Calculated properties

PET-OMAD-S (machine-learned potential) gives rock-salt zinc oxide (at 3 GPa) (remark: without LO-TO splitting) a highest zone-center phonon of 266 cm⁻¹. Experimentally, ZnO (P63mc) at ambient pressure has a highest zone-centre phonon of 551.7 cm⁻¹ (single crystal, 10 K, inelastic neutron scattering).

SevenNet-0 (machine-learned potential) predicts that PtIrNi2Si4 in Pm (remark: without LO-TO splitting) has a highest zone-center phonon of 370 cm⁻¹.

DFT (PBE) gives B2 cobalt aluminide (remark: without LO-TO splitting) a highest zone-center phonon of 339 cm⁻¹.

r2SCAN meta-GGA predicts that cubic calcium hexafluorozirconate (remark: without LO-TO splitting) has a highest zone-center phonon of 629 cm⁻¹. Measurements on it find a highest zone-centre phonon of 637 cm⁻¹ (powder, 295 K, micro-Raman).

DFT (PBEsol) gives Rb2PdC2 in P-3m1 (remark: without LO-TO splitting) a highest zone-center phonon of 1823 cm⁻¹. In experiments on it, the highest zone-centre phonon is 1842 cm⁻¹ (powder, Raman).

DFT (PBEsol) predicts that LiRuGa2 in Fm-3m, no. 225 (remark: without LO-TO splitting) has a highest zone-center phonon of 407 cm⁻¹.

r2SCAN meta-GGA predicts that Ca2TiGeO6 in P2_1/c, no. 14 (remark: without LO-TO splitting) has a highest zone-center phonon of 829 cm⁻¹.

DFT (PBEsol) gives MoTaW2 in P4/mmm, no. 123 (remark: without LO-TO splitting) a highest zone-center phonon of 235 cm⁻¹.

DFT (PBEsol) gives Mo2AsSb in P-6m2, no. 187 (remark: without LO-TO splitting) a highest zone-center phonon of 283 cm⁻¹.

r2SCAN meta-GGA gives ThGeSiN4 in I-4, no. 82 (remark: without LO-TO splitting) a highest zone-center phonon of 878 cm⁻¹.

r2SCAN meta-GGA predicts that LiF in P4/mmm (remark: without LO-TO splitting) has a highest zone-center phonon of 636 cm⁻¹. As measured, LiF (Fm-3m) has a highest zone-centre phonon of 305.2 cm⁻¹.

DFT (PBEsol) gives hexagonal lanthanum oxide in P-3m1, no. 164 (remark: without LO-TO splitting) a highest zone-center phonon of 439 cm⁻¹. Measurements on it find a highest zone-centre phonon of 408 cm⁻¹ (single crystal, Raman spectroscopy).